Computed values

| compound | space group | system | measured | theory | remark | result |
|---|---|---|---|---|---|---|
| La2IrGa2 | C2/m | - | - | DFT-r2SCAN | - | absorption of a small sphere in water (400 to 700 nm) 16 μm²/μm³; absorption of a small sphere in water (700 to 1350 nm) 6.3 μm²/μm³ |
| Pt | Fm-3m | +2% uniaxial strain along [001] | - | MEAM (force field) | - | energy relative to the unstrained cell 2.828 meV/atom; uniaxial stress, positive in tension 3.085 GPa |
| KMnS2 | C2/c | - | - | DFT-r2SCAN | - | electron mass (at 9° from c) 0.58 m_e; electron mass (at 9° from the normal to the bc plane) 3.2 m_e; electron mass (along b) 8.9 m_e |
| Pb15Tm8GeSb8O48 | P1 | - | - | r2SCANh | - | volume 14.0 Å³ per atom |
| LuYMn4 | F-43m | - | - | DFT-r2SCAN | - | volume 19.6 Å³ per atom |
| α-Al2O3 | R-3c | Sn on Al's site | - | DFT-HSE06 | - | transition level above valence band (+1/-1) 5.83 eV; transition level below conduction band (+1/-1) 2.27 eV |
| IrAu5Zn6 | C2/m | - | - | DFT-r2SCAN | - | mean Bader basin volume (Ir) 19.5 Å³; mean Bader basin volume (Au) 19.4 Å³; mean Bader basin volume (Zn) 11.1 Å³ |
| Si (111)/TiGe2 interface | - | - | - | r2SCAN with HSE06 band edges | - | electron barrier 0.333 eV; hole barrier 0.786 eV |
| KAuSe2 | P4/mbm | absolute temperature 600 K | - | r2SCAN+rVV10 | - | median speed (heat carriers along the worst direction) 0.96 km/s; median lifetime (heat carriers along the worst direction) 6.7 ps |
| Zn6Ga8Al | P-31m | - | - | DFT-r2SCAN | - | colour CIELAB (L*) 94; colour CIELAB (a*) -1; colour CIELAB (b*) 0.00; colour CIELAB (C*) 1 |
| NaRhS2 | R-3m | - | - | DSH | - | computed smallest direct gap 2.519 eV |
| NaRaPS4 | P21/m | - | - | r2SCAN+rVV10 | - | mean electron effective mass 0.88 electron masses |
| NpI3 (neptunium triiodide) | P63/m | - | - | PBEsol+U | not the ground state | hole mass (harmonic mean over directions) 0.608 m_e; largest spin moment on one atom 4.066 μB |
| In3Al4P7 | R3m | +3.6% uniaxial strain along [1-100] | - | DFT-HSE06 | - | computed band gap 1.84 eV |
| ZnO (zinc oxide) | - | N(O) center | - | DFT-HSE06 | - | zero phonon line (hole capture at charge -1) 1.38 eV; relaxation energy (hole capture at charge -1) 0.62 eV; mean phonon energy (hole capture at charge -1) 53 meV; lower bound on the Huang Rhys factor (hole capture at charge -1) 11.8; classical barrier to nonradiative capture (hole capture at charge -1) 0.23 eV; emission peak if radiative (hole capture at charge -1) 0.76 eV |
| Cu2FeAsO6 | P1 | - | - | r2SCAN+U | - | energy above hull 101 meV/atom; density 5.98 g/cm³ |
| Ba2BiInS5 | Cmc21 | lattice parameters and atomic positions from r2SCAN+rVV10 | - | DD-RSH-CAM with spin-orbit coupling | - | computed least direct gap 2.86 eV |
| trigonal Te (10-10)/zinc-blende ZnTe (110) interface | - | - | - | r2SCAN+rVV10 | - | work of separation 0.38 J/m²; shortest distance across 2.92 Å; interface dipole -0.51 eV |
| Na2FeTeO6 | R3 | - | - | r2SCAN+U | - | sizes of spin moments (with spin-orbit coupling, Fe) 3.41 μB; net spin moment (with spin-orbit coupling) 4.00 μB per formula unit |
| ordered Sc0.375In0.375Ga0.25N | C2/m | neutral V(In) center (site 2 of 2), 48-atom simulation cell | - | DFT-r2SCAN | - | computed widest gap near the Fermi level 1.814 eV; computed gap between filled and empty levels 0.000 eV |
| ScZr2TaO | P4/mmm | - | - | DFT-r2SCAN | - | plasma frequency 4.42 eV; rms Fermi velocity 4.74 ×10⁵ m/s; resistivity times mean free path 12.2 ×10⁻¹⁶ Ω m² |
| bcc Na (110)/CrB-type TaB (010) interface | - | - | - | r2SCAN+rVV10 | - | shortest distance across 3.31 Å |
| (10-10)-oriented AuCu5 surface | P-62m | 15.6 Å thick | - | EAM (force field) | - | surface energy 1.56 J/m² |
| Mn | Cmcm | - | Mn (I-43m): bulk modulus 131 GPa (powder, X-ray diffraction in a diamond anvil cell to 42 GPa) | DFT-r2SCAN | - | bulk modulus 71 GPa |
| MnNiIr6 | P4/mmm | - | - | DFT-r2SCAN | - | mean Bader basin volume (Mn) 8.9 Å³; mean Bader basin volume (Ni) 9.4 Å³; mean Bader basin volume (Ir) 15.2 Å³ |
| RhPtNiAl3 | P3m1 | - | - | DFT-PBEsol | - | volume 13.2 Å³ per atom |
| BaLa2H8 | Immm | - | - | DFT-r2SCAN | - | nearest neighbours (H–H) 2.31 Å; nearest neighbours (La–H) 2.40 Å; nearest neighbours (Ba–H) 2.60 Å |
| Y2TaRu5B2 | P4/mbm | - | - | DFT-r2SCAN | - | electrons per atom (filled shells, Y 4d) 2.1; band centre from the Fermi level (filled shells, Y 4d) -2.44 eV; electrons per atom (filled shells, Ta 5d) 3.7; band centre from the Fermi level (filled shells, Ta 5d) -2.60 eV; electrons per atom (filled shells, Ru 4d) 7.3; band centre from the Fermi level (filled shells, Ru 4d) -2.27 eV |
| Cu2ZrSi | Cmcm | - | - | DFT-r2SCAN | metallic, and in good metals electrons carry most of the heat | bulk over shear modulus 2.31; longitudinal sound speed 5.88 km/s; transverse sound speed 3.08 km/s; mean sound speed 3.44 km/s; Debye temperature 420 K; minimum lattice thermal conductivity 1.1 W/(m K) |
| InSn2S4 | Cmmm | - | - | r2SCAN+rVV10 | - | formation energy -0.56 eV per atom |
| LaFeRu | Imma | - | - | r2SCAN + spin-orbit coupling | - | orbital moments (spins along a, La) -0.002 μB; orbital moments (spins along a, Fe) 0.049 μB |
| LaCeTaN4 | Cmcm | - | - | DFT-HSE06 | - | computed least direct gap 1.19 eV; computed band gap with spin-orbit coupling 1.07 eV; computed least direct gap with spin-orbit coupling 1.07 eV |